Au2 Mo1 Ni1 in P4mm, No. 99 by r²SCAN → energy above hull 111 meV/atom, cohesive energy 4.19 eV/atom, states at Fermi level 0.69 per eV per atom, unenhanced Sommerfeld coefficient 6.52 mJ/(mol K²), density 15.03 g/cm³, formation energy with spin-orbit coupling 0.077 eV/atom
Au1 Ba2 In7 in P-4m2, No. 115 by r²SCAN → energy above hull 35 meV/atom, cohesive energy 2.96 eV/atom, states at Fermi level 0.34 per eV per atom, unenhanced Sommerfeld coefficient 8.1 mJ/(mol K²), density 7.26 g/cm³, formation energy with spin-orbit coupling -0.533 eV/atom
Co1 Gd7 I12 in P1, No. 1 by r2SCAN+rVV10 → vibrational entropy (50 K) 210 J/(mol K), vibrational entropy (100 K) 466 J/(mol K), vibrational entropy (200 K) 782 J/(mol K), vibrational entropy (298 K) 974 J/(mol K), vibrational entropy (600 K) 1320 J/(mol K), vibrational entropy (1000 K) 1574 J/(mol K)
Ir6 Ru1 V1 in P4/mmm, No. 123 by r²SCAN → energy above hull 46 meV/atom, cohesive energy 6.97 eV/atom, states at Fermi level 0.81 per eV per atom, unenhanced Sommerfeld coefficient 15.20 mJ/(mol K²), density 19.45 g/cm³, formation energy with spin-orbit coupling -0.255 eV/atom
Br3 Cu1 Rb2 in Pnma, No. 62 by r2SCAN+rVV10 → isochoric heat capacity (50 K) 91.2 J/(mol K), isochoric heat capacity (100 K) 129.0 J/(mol K), isochoric heat capacity (200 K) 144.0 J/(mol K), isochoric heat capacity (298 K) 147.0 J/(mol K), isochoric heat capacity (600 K) 148.8 J/(mol K), isochoric heat capacity (1000 K) 149.4 J/(mol K)
Ni1 Rh1 in P4/mmm, No. 123 by PBEsol → lowest optical phonon at the zone centre (negative if imaginary) 211.4 cm⁻¹, mean linear thermal expansion coefficient at 300 K 9.219 10⁻⁶/K, thermal expansion coefficient across the c axis at 300 K 8.977 10⁻⁶/K, thermal expansion coefficient along the c axis at 300 K 9.702 10⁻⁶/K, mean Grüneisen parameter at 300 K 2.151, heat capacity at constant pressure at 300 K 49.60 J/(mol K)
Co1 S4 Ti2 in C2/m, No. 12, (010) slab, slab thickness = 6.6 Å by PBEsol+DMFT → electronic heat capacity coefficient γ 11.711 mJ/(mol K²)
CuZn with Bi substituted for 1 of the 10 Zn atoms by r²SCAN (remark: it fails the test of stability) → volume change on forming from the elements -5.31 %, heat of formation -0.01019 eV/atom, energy above competing phases 0.087 eV/atom
Ag in Cmcm, No. 63 by r2SCAN, harmonic → ratio of the lowest phonon gap's upper edge to its lower (1 if there is no gap) by r2SCAN 1, zero-point energy by r2SCAN 19.4 meV per atom, vibrational entropy at 298 K by r2SCAN 44.2 J/(mol K); vs experiment: Ag (Fm-3m): standard entropy 42.6 J/(mol K) (298.15 K, evaluated compilation)
Mo1 O5 V1 in Cm, No. 8 by r2SCAN+U → vibrational entropy (50 K) 7.0 J/(mol K), vibrational entropy (100 K) 28.0 J/(mol K), vibrational entropy (200 K) 79.1 J/(mol K), vibrational entropy (298 K) 124.6 J/(mol K), vibrational entropy (600 K) 225.4 J/(mol K), vibrational entropy (1000 K) 308.7 J/(mol K)
Li2 Mg3 Si2 in R3m, No. 160, element: Li by r2SCAN, harmonic, at constant volume → harmonic heat capacity at 298 K by r2SCAN 154.0 J/(mol K)
La3 Rh1 Sn2 Zn3 in P-62m, No. 189 by PBEsol+DMFT → electronic heat capacity coefficient γ 8.379 mJ/(mol K²)
Fe3 H6 K1 O14 S2 in R-3m, No. 166 by r2SCAN+U → vibrational entropy (50 K) 23 J/(mol K), vibrational entropy (100 K) 94 J/(mol K), vibrational entropy (200 K) 250 J/(mol K), vibrational entropy (298 K) 387 J/(mol K), vibrational entropy (600 K) 707 J/(mol K), vibrational entropy (1000 K) 988 J/(mol K)
Co1 Ni1 in P-6m2, No. 187, (11-20) slab, slab thickness = 4.9 Å by PBEsol+DMFT → electronic heat capacity coefficient γ 47.02 mJ/(mol K²)
Ge1 Ir1 Sr1 in P63/mmc, No. 194 by r²SCAN → energy above hull 48 meV/atom, cohesive energy 4.90 eV/atom, states at Fermi level 0.57 per eV per atom, unenhanced Sommerfeld coefficient 4.05 mJ/(mol K²), density 8.25 g/cm³, formation energy with spin-orbit coupling -0.612 eV/atom
CuCr4GeS8 in F-43m by r²SCAN → energy above hull 4 meV/atom, cohesive energy 4.11 eV/atom, states at Fermi level 0.11 per eV per atom, unenhanced Sommerfeld coefficient 3.6 mJ/(mol K²), density 4.00 g/cm³
Br1 Gd1 O4 W1 in P-1, No. 2 by r²SCAN → vibrational entropy (50 K) 28.0 J/(mol K), vibrational entropy (100 K) 72.1 J/(mol K), vibrational entropy (200 K) 143.5 J/(mol K), vibrational entropy (298 K) 196.0 J/(mol K), vibrational entropy (600 K) 301.7 J/(mol K), vibrational entropy (1000 K) 386.4 J/(mol K)
Co1 Ni1 Si1 Ti1 in F-43m, No. 216 by r²SCAN → energy above hull 116 meV/atom, cohesive energy 5.28 eV/atom, states at Fermi level 0.40 per eV per atom, unenhanced Sommerfeld coefficient 3.76 mJ/(mol K²), density 6.80 g/cm³
Au1 Cu2 S4 Si1 in I-42m, No. 121 by r²SCAN → energy above hull 67 meV/atom, cohesive energy 3.87 eV/atom, states at Fermi level 0.77 per eV per atom, unenhanced Sommerfeld coefficient 14.56 mJ/(mol K²), density 5.38 g/cm³, formation energy with spin-orbit coupling -0.410 eV/atom
As4 W3 in C2/m, No. 12 by r²SCAN → energy above hull 78 meV/atom, cohesive energy 5.07 eV/atom, states at Fermi level 0.45 per eV per atom, unenhanced Sommerfeld coefficient 7.35 mJ/(mol K²), density 11.53 g/cm³, formation energy with spin-orbit coupling -0.002 eV/atom
N3 Sc2 Y1 in P-3m1, No. 164 by r²SCAN → entropy at 298.15 K 102.84 J/(mol K)
Mg2 Sr3 in P4/mbm, No. 127 by r²SCAN → energy above hull 56 meV/atom, cohesive energy 1.77 eV/atom, states at Fermi level 0.98 per eV per atom, unenhanced Sommerfeld coefficient 11.55 mJ/(mol K²), density 2.42 g/cm³
NiPdZn2 in P4/mmm by r²SCAN → energy above hull 21 meV/atom, cohesive energy 3.33 eV/atom, states at Fermi level 0.29 per eV per atom, unenhanced Sommerfeld coefficient 2.76 mJ/(mol K²), density 9.63 g/cm³
monoclinic Cu2GeS3 in Cc by r2SCAN, harmonic → ratio of the lowest phonon gap's upper edge to its lower (1 if there is no gap) by r2SCAN 1.36, zero-point energy by r2SCAN 38.6 meV per atom, vibrational entropy at 298 K by r2SCAN 182.4 J/(mol K); vs experiment: standard entropy 189 J/(mol K) (298 K, EMF)